Calculated properties

hybrid DFT (HSE06) gives Nb$_9$Pd$_{25}$Ge$_2$ [#5] (far configuration) an electronic DOS in a window of about ±0.4 eV centered on the Fermi energy of 0.454 states/eV per atom.
DFT-PBEsol gives $\mathrm{I_{Se}}$ (6-fold site) in CsGaSe$_2$ [#5] (1/16 substitution) a unit-cell edge length a of 12.86 angstrom, a lattice parameter b of 7.603 angstrom, a cell parameter along the c axis of 6.315 angstrom, a mean dopant–neighbour distance over the 2 closest atoms of 2.989 angstrom and a relative change in volume per atom of 0.827 %.
DFT (r2SCAN) gives Ba$_2$Si$_5$N$_8$ [#31] a slope of E$_g$ versus pressure of -1.0 meV/GPa, a calculated slope of E$_g$ versus the natural logarithm of volume of 0.18 eV, a calculated direct band gap deformation potential ∂E$_g$,dir/∂ln V of 0.18 eV and a hydrostatic bulk modulus of 174 GPa.
r²SCAN+rVV10 gives PuBr$_3$F [#1] a total spin moment (SOC included) of 3.87 μB per formula unit.
r²SCAN+rVV10 with HSE06 band edges gives Fm-3m CaSe(100) on R-3m LaCuO2(01-12) a valence band step from LaCuO$_2$ to CaSe of 0.926 eV and a conduction band step from LaCuO$_2$ to CaSe of -0.0447 eV.
r²SCAN+U predicts that Ba$_2$Cu$_3$O$_4$Cl$_2$ [#139] has a μ$_{spin}$(Cu) of 0.68 μ_B. Measurements on it find an ordered moment of 0.61 μB (for Cu, 5 K, neutron powder diffraction).
DFT (r2SCAN) predicts that the (100) surface of TlH2PO4 [P21/c] (ending in half a plane of H over O, from the bulk band edges) has a surface electron affinity (EA) of 1.94 eV.
DFT (r2SCAN) predicts that Cs2CdS2 [Ibam] has a maximum first-shell bond length around cesium of 4.155 angstrom.
DFT-PBEsol predicts that TiNiIn [#194] has a formation enthalpy of -0.29 eV atom⁻¹.
r²SCAN+U predicts that CaVP$_2$O$_7$ [#14] has a distance to the convex hull of 22 meV atom⁻¹ and a density of 3.35 g/cm³.
r²SCAN+U predicts that neutral $\mathrm{Vac_{P}}$ in KV(HPO$_3$)$_2$ [#36] (4a site (0, 0.5, 0.85), P-rich conditions) has a ΔE$_f$ without atomic relaxation of 13.12 eV and a total moment difference (final − initial) of -3 μ_B.
r²SCAN+rVV10 with HSE06 band edges gives tetragonal FeF$_2$(110) on top of trigonal SiO$_2$(01-11) a valence band step from SiO$_2$ to FeF$_2$ of 3.56 eV and a conduction band step from SiO$_2$ to FeF$_2$ of -0.59 eV.
DFT (r2SCAN) gives Ba$_2$Mg$_2$Zn$_3$ [#12] a volume-normalized absorption cross section of a small nanosphere in water (400–700 nm) of 19 μm²/μm³ and a volume-normalized absorption cross section of a small nanosphere in water (700–1350 nm) of 5.0 μm²/μm³.
r²SCAN+rVV10 gives Mg$_7$Bi$_5$ [#12] an unscreened free-electron (Drude) plasma energy of 3.27 eV, a minimum unscreened plasma energy over polarizations of 0.77 eV, a lowest plasmon frequency of 13.23 eV, a total solar absorptance of an opaque surface of 55 %, a light transmittance τ$_v$ of a 10 nm layer of 28 % and a hyperbolic spectral bandwidth Δ(ħω) of 0.99 eV.
r²SCAN with HSE06 band edges predicts that Ba vacancy in Ba2P2TeO9 [P-1] (site 2i at 0.37 0.81 0.42) has a 300 K emission peak width (FWHM) for capture of a CBM electron by the -1 charge state of 0.78 eV.
r²SCAN+rVV10 predicts that HgZrI2 [R3m] has a density of states effective mass for electrons of 2.3 m0, a N$_C$ (300 K) of 8.5e+19 per cm³, an energy separation to the next conduction band of 0.71 eV, a m$_h$ of 0.66 m0, a density-of-states mass m$_d$* for holes of 2.2 m0 and an effective density of states in the valence band at 300 K of 8.4e+19 per cm³.
DFT-PBEsol predicts that Zr$_3$As$_4$ [#220] has a density of 7.237 g/cm³, an average nearest-neighbor distance of 2.766 angstrom, a unit-cell edge length a of 8.073 angstrom and a Zr-site bond length averaged over the 8 nearest neighbours of 2.795 angstrom.
DFT (r2SCAN) gives MgCd2ZnTe4 [P-42m] a lowest q = 0 optical phonon frequency ν$_{opt}$ (minus sign if imaginary) of 36.97 cm^-1, a mean κ$_{lat}$ (T = 300 K) of 5.867 W m-1 K-1, a basal-plane (⊥ c) lattice thermal conductivity at T = 300 K of 6.098 W m-1 K-1, a κ$_L$,c(300 K) of 5.405 W m-1 K-1 and an isotropic average of the lattice thermal conductivity tensor at 300 K in the absence of isotopic disorder of 6.000 W m-1 K-1.
PET-OMat-S (machine-learned potential) predicts that In$_3$GaP$_3$Sb [#160] (+3% [1-100] uniaxial strain, lateral dimensions fixed) (remark: without LO-TO splitting) has a highest phonon wavenumber at q = 0 (without LO–TO splitting) of 324 cm^-1.
r²SCAN+D3(BJ) predicts that CaMgAg4 [F-43m] has an electronic DOS in a window of about ±0.4 eV centered on the Fermi energy of 0.450 states/eV per atom.
a hydrogen-like model (on r²SCAN's band mass) predicts that $\mathrm{Al_{i}}$ in Zn$_2$SiO$_4$ phase IV (remark: a hydrogen-like estimate) has a donor ionization energy of 0.08 eV.
DFT (r2SCAN) gives CsCl-type YPd a formation enthalpy of -0.89 eV atom⁻¹. Experimentally, YPd (phase not stated) has a formation enthalpy of -190 kJ/mol (298 K, high temperature calorimetry).
DFT (r2SCAN) predicts that TcBe$_8$Al$_3$ [#156] has a plasma frequency ω$_p$ of 3.13 eV, a v$_F$,rms of 4.14 ×10⁵ m/s, a ρ$_0$ × λ of 22.9 ×10⁻¹⁶ Ω m², a smallest intraband plasma frequency of 1.82 eV, a largest principal value of ω$_p$ of 3.61 eV and a ρλ along the most favorable axis of 17.9 ×10⁻¹⁶ Ω m².
DFT (r2SCAN) gives Mn$_2$Ge [#194] (for T = 600 K) (remark: metallic, and in good metals electrons carry most of the heat; the lattice part leaves out scattering by electrons, so may be too high) a phonon thermal conductivity along the a axis of 1.9 W m-1 K-1, a lattice thermal conductivity along [010] of 1.9 W m-1 K-1 and a c-axis phonon thermal conductivity k$_{ph}$ of 3.2 W m-1 K-1.